Within HSE06, monoclinic AgNS<sub>2</sub>O<sub>4</sub>F<sub>2</sub> [No. 5] is found to have a computed least direct gap of 5.44 eV.
monoclinic Li<sub>3</sub>CaSiN<sub>3</sub> [No. 12] was studied in HSE06, where its computed least direct gap equals 4.48 eV.
tetragonal MgHfN<sub>2</sub> [No. 141] was studied in HSE06, where its computed least direct gap equals 1.78 eV.
tetragonal Li<sub>2</sub>BeF<sub>4</sub> [No. 122] was studied in HSE06, where its computed least direct gap equals 10.39 eV.
cubic CsSnCl3 [Pm-3m] was studied in HSEsol, where its computed least direct gap equals 1.06 eV, its computed band gap with spin-orbit coupling equals 0.69 eV, its density equals 3.54 g/cm³ and its energy above competing phases equals 21 meV/atom. As measured, it has a band gap of 2.83 eV (cubic perovskite, powder, 300 K, UV-visible diffuse reflectance). As measured, CsSnCl3 (monoclinic, P21/c) has a density of 3.46 g/cm³ (single crystal, X-ray density).
monoclinic Na<sub>2</sub>ZnIn<sub>2</sub>S<sub>5</sub> [No. 12] was studied in HSE06, where its computed least direct gap equals 2.13 eV.
tetragonal LaYbAlO<sub>4</sub> [No. 107] was studied in HSE06, where its computed least direct gap equals 0.99 eV.
monoclinic LiMgCd<sub>3</sub>P<sub>3</sub> [No. 8] was studied in r2SCANh, where its computed least direct gap equals 1.38 eV and its density equals 4.51 g/cm³.
trigonal KLiGeF<sub>6</sub> [No. 159] was studied in HSEsol, where its computed least direct gap equals 8.97 eV, its density equals 2.94 g/cm³ and its energy above competing phases equals 19 meV/atom.
Within HSE06, CaY2HfO6 [R3] is found to have a computed least direct gap of 6.41 eV and a density of 5.86 g/cm³.
tetragonal BiTeCl [No. 129] was studied in HSE06, where its computed least direct gap equals 1.21 eV. Experiment gives BiTeCl (P63mc) a band gap of 0.77 eV (an absorption edge that doping may raise slightly, at 5 K, by infrared transmission, on thin flakes).
Within r2SCANh, monoclinic KNa<sub>2</sub>BP<sub>2</sub> [No. 12] is found to have a computed least direct gap of 2.90 eV and a density of 1.72 g/cm³.
Cs2NiCl6 [Fm-3m] was studied in HSE06, where its computed least direct gap equals 1.90 eV.
Within HSE06, Tl2CdGeS4 [I-42m] is found to have a computed least direct gap of 1.47 eV.
rhombohedral Ho<sub>2</sub>O<sub>3</sub> [No. 167] was studied in optB86b-vdW (remark: 4f levels left out), where its computed least direct gap equals 4.45 eV. In experiments on Ho2O3 (Ia-3), the band gap is 5.3 eV.
orthorhombic Na<sub>2</sub>GeOSe<sub>2</sub> [No. 36] was studied in r2SCANh, where its computed least direct gap equals 3.24 eV, its density equals 3.53 g/cm³ and its energy above competing phases equals 21 meV/atom.
Within HSE06, cubic Hg<sub>3</sub>Se<sub>2</sub>Cl<sub>2</sub> [No. 199] is found to have a computed least direct gap of 2.94 eV. As measured, it has a band gap of 3.2 eV (diffuse reflectance).
Within HSE06, alpha-AgVO<sub>3</sub> [No. 15] is found to have a computed least direct gap of 3.35 eV.
Within r2SCAN, dolomite CaMg(CO<sub>3</sub>)<sub>2</sub> is found to have a computed least direct gap of 6.24 eV.
Within r2SCANh, orthorhombic LuO(OH) [No. 62] is found to have a computed least direct gap of 5.83 eV, a density of 7.62 g/cm³ and an energy above competing phases of 19 meV/atom.
RbAuI3 [C2/m] was studied in HSE06, where its computed least direct gap equals 0.95 eV.
Within HSE06, monoclinic Be<sub>2</sub>MnO<sub>3</sub> [No. 9] is found to have a computed least direct gap of 4.63 eV.
Sr2PbO3 [P-3m1] was studied in r2SCAN, where its computed least direct gap equals 2.49 eV.
Within HSE06, trigonal Ca<sub>2</sub>Bi<sub>2</sub>TeCl<sub>5</sub> [No. 164] is found to have a computed least direct gap of 0.54 eV.